YZrS (yttrium zirconium sulfide) (space group P4/nmm, no. 129) was studied in DFT-r2SCAN, where its formation energy from the elements equals -1.46 eV atom⁻¹.
trigonal Er2O2Se (01-11) on top of rhombohedral InSe (0001) was studied in r²SCAN+rVV10 with HSE06 band edges (remark: 4f levels left out), where its barrier height for holes going from Er2O2Se to InSe equals 0.485 eV and its barrier height for electrons going from InSe to Er2O2Se equals 2.34 eV.
RbAuI2Br (space group C2/m, no. 12) was studied in r²SCAN+rVV10, where its effective mass of electrons along the crystallographic c axis equals 0.078 m0 and its electron effective mass along b equals 0.20 m0.
the Ba-La-Cu compound BaLa2Cu (space group P4mm, no. 99) (at the lattice parameters of BaLa2Ag) was studied in DFT-PBEsol, where its phonon-limited basal-plane resistivity at 300 K equals 103.9 micro-ohm cm, its e-ph resistivity at 300 K (I ∥ c) equals 102.3 micro-ohm cm, its total EPC strength λ equals 1.087 and its conduction-electron mean free path at 300 K equals 1.648 nm.
Within r²SCAN + SOC, BiMgO3 (space group R3) (remark: The undoped crystal's own electrons and holes change the coefficient by 10 μV/K or more up to 10¹⁸ per cm³ at 900 K, and the second set's often at heavier doping and lower temperature too. Those values hang on the gap, and on giving electrons and holes the same relaxation time. r2SCAN usually makes a gap too narrow. HSE06 gives these bands a gap of 1.97 eV) is found to have an intrinsic Seebeck coefficient along the a axis at 900 K of -233 μV/K and a Seebeck coefficient along c at zero doping and T = 900 K of -300 μV/K.
Rb3Ta2AsS11 (space group Cc, no. 9) was studied in vdW-DF3-opt2, where its volume equals 25.5 Å³ per atom. In the lab, it shows a volume of 25.67 Å³/atom (100 K, diffraction).
NiAuTe4 (nickel gold telluride) (space group P2/m, no. 10) was studied in r²SCAN+rVV10, where its calculated electronic band gap equals 0.00 eV.
the Ca-Zn-Al compound Ca4ZnAl (space group P4/mmm, no. 123) was studied in DFT-r2SCAN, where its interband ε2 at 3 eV equals 4.5 and its interband ε2 at 5 eV equals 2.9.
Within DFT-r2SCAN, Sr3Nb2O8 (strontium niobium oxide) (space group R-3m, no. 166) is found to have a band-gap shift per unit pressure of 35.2 meV/GPa, a calculated bandgap volume deformation potential αV of -2.72 eV, a calculated aV (lowest direct gap) of -2.71 eV and a bulk modulus of 77.2 GPa.
C9H19NO7 (space group P1, no. 1) was studied in r²SCAN+rVV10, where its electron density-of-states effective mass equals 13 m0, its effective density of states for electrons at T = 300 K equals 1.2e+21 cm^-3, its energy separation to the next conduction band equals 0.66 eV, its hole effective mass mh* equals 26 m0, its hole density-of-states effective mass equals 15 m0 and its valence band effective density of states Nv at 300 K equals 1.5e+21 cm^-3.
Mg_In in InPS4 (space group I-4, no. 82) was studied in r²SCAN with HSE06 band edges, where its ZPL energy for electron capture by the 0 charge state equals 2.77 eV, its reorganisation energy λ for electron capture by a centre of charge 0 equals 0.79 eV, its average phonon energy for electron capture in charge state 0 equals 35 meV, its lower limit of the Huang-Rhys parameter for electron capture at q = 0 equals 22.7, its classical barrier for nonradiative electron capture in the 0 charge state equals 1.25 eV and its luminescence band maximum for radiative capture of an electron by the defect with charge 0 equals 1.98 eV.
Within DFT-r2SCAN, CuAl3O5 (copper aluminum oxide) (space group Cm, no. 8) is found to have a mass density of 4.32 g cm⁻³, an energy relative to competing phases of 48 meV/atom and an E_coh of 6.02 eV atom⁻¹.
Within r²SCAN+rVV10, KMnPSe5 (space group C2/m, no. 12) is found to have a Mn quadrupolar coupling constant CQ (absolute value) of 13.0 MHz, a position of the highest-frequency peak in the manganese NQR spectrum of 3.65 MHz, a P-site Vzz of 2.31 ×10²¹ V/m² and an asymmetry parameter η of the P EFG tensor of 0.45.
C8H23Cl2N3V (space group Cc, no. 9) was studied in r²SCAN+rVV10, where its effective mass of electrons along the crystallographic c axis equals 10 m0.
Within r²SCAN+rVV10, C17H13F3N2O3S (space group P-1, no. 2) is found to have an average C Bader charge of 0.22 e, an average O Bader charge of -1.40 e, an average N Bader charge of -1.27 e, an average S Bader charge of 3.52 e and an average F Bader charge of -0.68 e.
Ti2Mn3Si4 (space group Cmce) was studied in DFT-r2SCAN, where its Ti-site Vzz equals -2.52 ×10²¹ V/m², its asymmetry parameter η of the Ti EFG tensor equals 1, its Ti quadrupolar coupling constant CQ (absolute value) equals 15.1 MHz and its position of the highest-frequency peak in the titanium NQR spectrum equals 2.88 MHz.
Within r²SCAN+rVV10, a-Te76P13Se11 (remark: a learned potential made the glass) is found to have a harmonic heat capacity at 100 K of 0.179 J/(g K), a harmonic heat capacity at 150 K of 0.200 J/(g K), a harmonic heat capacity at 200 K of 0.210 J/(g K), a harmonic heat capacity at 250 K of 0.215 J/(g K), a harmonic heat capacity at 300 K of 0.219 J/(g K) and a harmonic heat capacity at 400 K of 0.222 J/(g K).
the Cu-In-Sn compound Cu8In3Sn (space group P3m1, no. 156) was studied in DFT-r2SCAN, where its Cu 3d orbital occupancy per atom equals 9.8, its DOS-weighted average of E − EF over occupied Cu 3d states equals -3.24 eV, its In 5s orbital occupancy per atom equals 1.2, its DOS-weighted average of E − EF over occupied In 5s states equals -6.03 eV, its In 5p orbital occupancy per atom equals 2.5 and its DOS-weighted average of E − EF over occupied In 5p states equals -4.26 eV.
Cu2CdSiSeS3 (space group Cm, no. 8) was studied in DFT-r2SCAN, where its vib. free energy (50 K) equals 38 meV/atom, its vib. free energy (100 K) equals 34 meV/atom, its vib. free energy (200 K) equals 16 meV/atom, its vib. free energy (298 K) equals -12 meV/atom, its vib. free energy (600 K) equals -140 meV/atom and its vib. free energy (1000 K) equals -368 meV/atom.
Sr2LaIrO6 (strontium lanthanum iridium oxide) (space group P21/c, no. 14) was studied in DFT-r2SCAN, where its formation energy from the elements equals -2.51 eV atom⁻¹.
Ag4ZrSe4 (silver zirconium selenide) (space group I-42m, no. 121) was studied in DFT-HSE06, where its calculated direct band gap equals 2.39 eV and its calculated band-gap energy (incl. SOC) equals 1.91 eV.
Cr_Mn in V-Mn-Fe compound V3Mn2Fe (space group P4/mmm, no. 123) (1-in-8 replacement) was studied in DFT-PBEsol, where its ΔE_sub equals 0.21 eV.
Within PET-MAD-S 1.6 (machine-learned potential), Hf2RuPdAs2 (hafnium ruthenium palladium arsenide) (space group I-42d, no. 122) is found to have a B0 of 167 GPa.
Within DFT-r2SCAN, the Ni-Rh-Cu compound Ni2RhCu3 (space group P21/m, no. 11) is found to have a Ni 3d orbital occupancy per atom of 8.9, a DOS-weighted average of E − EF over occupied Ni 3d states of -1.86 eV, a Rh 4d orbital occupancy per atom of 8.4, a DOS-weighted average of E − EF over occupied Rh 4d states of -2.83 eV, a Cu 3d orbital occupancy per atom of 9.8 and a DOS-weighted average of E − EF over occupied Cu 3d states of -2.90 eV.